Simulation summary

PET-OMAD, anharmonic (SCPH), at 300 K, on a structure that the potential relaxed and DFT didn't run on Mg₂CdI₆ (No. 136), temperature: 300 finished: SCPH atomic volume at room temperature using a machine learning interatomic potential = 35.76 A^3/atom, S_vib (300 K, SCPH, MLIP) = 450.9 J/(mol K)
PET-OMAD, anharmonic (SCPH), at 300 K, on a structure that the potential relaxed and DFT didn't run on willemite (zinc silicate) (Zn2SiO4), temperature: 300 finished: SCPH atomic volume at room temperature using a machine learning interatomic potential = 12.54 A^3/atom, S_vib (300 K, SCPH, MLIP) = 132.3 J/(mol K); vs observed: volume = 12.46 Å³/atom (diffraction), standard entropy = 131.4 J/(mol K) (298.15 K, evaluated compilation)
PET-OMAD, anharmonic (SCPH), at 300 K, on a structure that the potential relaxed and DFT didn't run on Mg₂CdCl₆ (No. 136), temperature: 300 finished: SCPH atomic volume at room temperature using a machine learning interatomic potential = 23.02 A^3/atom, S_vib (300 K, SCPH, MLIP) = 309.6 J/(mol K)
PET-MAD, anharmonic (SCPH), at 300 K, on a structure that the potential relaxed and DFT didn't run on Ag₃PSe₄ (No. 31), temperature: 300 finished: SCPH atomic volume at room temperature using a machine learning interatomic potential = 24.73 A^3/atom, S_vib (300 K, SCPH, MLIP) = 341.6 J/(mol K)
PET-OMAD, anharmonic (SCPH), at 300 K, on a structure that the potential relaxed and DFT didn't run on ordered Hf₀.₂₅Ti₀.₇₅ (No. 194), temperature: 300 finished: SCPH atomic volume at room temperature using a machine learning interatomic potential = 18.12 A^3/atom, S_vib (300 K, SCPH, MLIP) = 34.6 J/(mol K)
PET-OMat, anharmonic (SCPH), at 300 K, on a structure that the potential relaxed and DFT didn't run on fergusonite lutetium niobate (LuNbO4), temperature: 300 finished: SCPH atomic volume at room temperature using a machine learning interatomic potential = 12.26 A^3/atom, S_vib (300 K, SCPH, MLIP) = 124.8 J/(mol K)
PET-OMat, anharmonic (SCPH), at 300 K, on a structure that the potential relaxed and DFT didn't run on LaZn₂PN₄ (No. 121), temperature: 300 finished: SCPH atomic volume at room temperature using a machine learning interatomic potential = 12.35 A^3/atom, S_vib (300 K, SCPH, MLIP) = 157.6 J/(mol K)
PET-OMat, anharmonic (SCPH), at 300 K, on a structure that the potential relaxed and DFT didn't run on MnFeO₂ (No. 122), temperature: 300 finished: SCPH atomic volume at room temperature using a machine learning interatomic potential = 13.89 A^3/atom, S_vib (300 K, SCPH, MLIP) = 105.2 J/(mol K)